DFT results

When tetragonal copper tin telluride Cu4SnTe4 (P-4) is calculated with r2SCAN+rVV10, the theoretical density is 6.40 g/cc, the energy above the lowest-energy combination of other phases is 68 meV/atom, the atomization energy per atom is 3.40 eV per atom and the DOS at the Fermi level is 0.33 per eV per atom. We ran r2SCAN+rVV10 on tetragonal Rb2GeCl5F (I4mm) and found that its energy above hull (E_hull) is 21 meV/atom, its atomization energy per atom is 3.37 eV per atom and its theoretical density is 3.19 g/cc. We ran r²SCAN on hexagonal strontium palladium phosphide SrPdP (P-6m2) and found that its wavelength at the reflectance minimum is 700 nm and its dip reflectivity R_dip is 38 %. When cubic La-Ag-Bi compound La3Ag3Bi4 (I-43d) is calculated with r2SCAN+rVV10, the energy above hull (E_hull) is 38 meV/atom, the atomization energy per atom is 4.00 eV per atom, the theoretical density is 9.44 g/cc and the E_form (SOC) is -0.739 eV per atom. We ran r2SCAN+U on orthorhombic Ba2Sr6Ti5Re3O24 (Cmm2) (remark: the magnetic order is undecided) and found that its total magnetic moment per atom is 0.07 μ_B/atom. We ran r2SCAN+rVV10 on a tetragonal Ca4P2Te(1 0 0) slab (I-42d) (terminated by a half-occupied layer of Te over 2 Ca) and found that its perpendicular relaxation of the outermost tellurium atoms away from the slab's central plane is 0.26 Å. We ran DD-RSH-CAM on K7NbAs4 (Pmn21) and found that its calculated largest gap near EF is 2.214 eV and its calculated gap between the highest occupied and lowest unoccupied levels is 2.214 eV. In experiments on it, the band gap is 1.8 eV. When cubic Mg-Pd-Ag compound Mg4PdAg (F-43m) is calculated with r²SCAN, the palladium 4d occupation number per atom is 9.7, the mean energy of the filled palladium 4d states measured from the Fermi level is -3.18 eV, the silver 4d occupation number per atom is 9.9 and the mean energy of the filled silver 4d states measured from the Fermi level is -5.47 eV.